Simulation summary

Crystal; Symmetry; Functional; Bulk modulus B [GPa]; observed
Mn4InGeC2; P-6m2, no. 187; r2SCAN; 138; -
Y2IrSn4; Amm2, no. 38; r2SCAN; 76; -
MgFeSn4; I4/mcm; r2SCAN; 56; -
BIBO (BiB3O6); -; r2SCAN+D3; 54; bulk modulus 38 GPa (high-pressure powder XRD)
Rb2ZnO2; Ibam; PBEsol; 41; -
TiFeNi6; P4/mmm; r2SCAN; 213; -
Sc3Ru2Al; P4/mmm; HSE06; 123; -
La3BiAsO; P21/m, no. 11; r2SCAN+rVV10; 54; -
Ti2MnCoIr2Al2; P-4m2; r2SCAN; 172; -
Sr2Al2GeO7; P21, no. 4; r2SCAN; 100; -
BeTa2O6; P321, no. 150; r2SCAN; 169; -
Sr2YRhO6; P21/c; r2SCAN; 148; -
CdInPSe; R3m, no. 160; r2SCAN+rVV10; 62; -
AlB2-type MgB2; P6/mmm, no. 191; r2SCAN; 153; bulk modulus 155 GPa (hexagonal MgB2 (AlB2 type), powder, 300 K, synchrotron x-ray diffraction in diamond anvil cell)
3R-WS2; -; r2SCAN+D4; 57; WS2 (P63/mmc): bulk modulus 61 GPa
ZnCuSn2O6; R3, no. 146; MACE-MPA-0 (machine-learned potential); 170; -
T′-La2CuO4; -; r2SCAN+U; 139; La2CuO4 (orthorhombic, Cmce): bulk modulus 135 GPa (powder, neutron diffraction)
Y5S7; C2/m; r2SCAN; 82; -
In3Te2; R-3m, no. 166; r2SCAN+rVV10; 37; -
Lu3BiMo2O12; C2, no. 5; r2SCAN+U; 114; -
Cr5Si; P-3m1; MACE-MPA-0 (machine-learned potential); 209; -
CaNi3Cu2; P6/mmm, no. 191; r2SCAN; 126; -
Na4SnGeBr2Cl6; P1; r2SCAN+rVV10; 18; -
Tl4In2Cr3HfTi2Se16; P-1; r2SCAN; 32; -